Computed values

1. PZT 75/25 (Pb4Zr3TiO12) (Cm, #8), n-type conduction: r2SCAN + SOC absolute Seebeck coefficient S(T = 600 K) at doping level N = 1e+18 cm⁻³ -573 μV/K, absolute Seebeck coefficient S(T = 600 K) at doping level N = 1e+19 cm⁻³ -378 μV/K, absolute Seebeck coefficient S(T = 600 K) at doping level N = 1e+20 cm⁻³ -206 μV/K, absolute Seebeck coefficient S(T = 600 K) at doping level N = 1e+21 cm⁻³ -85 μV/K
2. AgBS2 (I-42d, #122), (102) face, outermost layer S, subsurface Ag2B2S2: r²SCAN S surface-atom displacement along the outward normal, referenced to the slab center 0.26 Å
3. Pd2Zn (I4/mmm, #139), (103) face: DFT-LDA electron work function 5.22 eV
4. grossite CaAl4O7(100) covered by rhombohedral Sr3P2O8(0001): r2SCAN+rVV10 work of separation W_sep 1.15 J/m2, minimum interfacial distance 2.33 Å, interface dipole barrier -1.22 eV
5. ScTl2InCl6 (R3, #146), +1.5% uniaxial strain along [1-100]: LC-ωPBE calculated E_gap 8.49 eV
6. rock-salt RbBr (Fm-3m): r2SCAN+rVV10 modulus of rigidity (G) 7.5 GPa, Young's modulus 19.3 GPa, Poisson's coefficient ν 0.30, crystallographic density Dx 3.42 g/cm³, bulk modulus 15.8 GPa, universal elastic anisotropy (AU) 3.9; vs lab value: shear modulus 6.46 GPa, Young's modulus 17 GPa (polycrystal, 298 K), Poisson's ratio 0.298 (isotropic average of measured elastic constants), density 3.378 g/cm³ (single crystal, 220 K), bulk modulus 13.016 GPa (isothermal)
7. FeCrV2O8 (C2/m, #12): r2SCAN+U (remark: without LO-TO splitting) highest phonon wavenumber at q = 0 (without LO–TO splitting) 958 cm⁻¹
8. VZn2Al (P4/mmm, #123): r²SCAN formation enthalpy -0.20 eV per atom
9. LiCrSi2O6 (C2/c, #15): r2SCAN + SOC Cr orbital moment for magnetization along the b axis -0.026 μB
10. CdZn5O6 (P31m, #157): DD-RSH-CAM calculated E_gap 3.37 eV
11. Mg3HgZnS5 (R3m), +1.5% biaxial strain in the (11-20) plane: HSE calculated E_gap 2.14 eV
12. La2Th2O7 (P-4m2, #115): r²SCAN r2SCAN gap without SOC 3.22 eV
13. Na2(O2)Cl (C2/m): r²SCAN electron effective mass me* at 8° from a 3.2 m_0, electron effective mass along b 7.0 m_0, electron mass 8° off the ab-plane normal 37 m_0
14. Ca3Cu2In7 (R-3m): r²SCAN small-sphere absorption in water over the 400–700 nm range 16 μm²/μm³, small-sphere absorption in water over the 700–1350 nm range 4.1 μm²/μm³
15. Sr4ZnCdSi4O2S12 (P-4, #81): r²SCAN elastic stiffness constant C33 79.66 GPa, elastic stiffness constant C44 10.86 GPa, VRH Poisson's ratio 0.326, vL (polycrystal) 4.712 km s⁻¹, S-wave velocity of the polycrystalline material 2.394 km s⁻¹, Debye temperature ΘD from the average sound velocity 281.0 K
16. BaLaAuSe3 (P21/m): r2SCAN+rVV10 E_hull 53 meV atom⁻¹, cohesive energy per atom 4.83 eV per atom, crystallographic density Dx 6.65 g/cm³, formation energy with SOC -1.762 eV per atom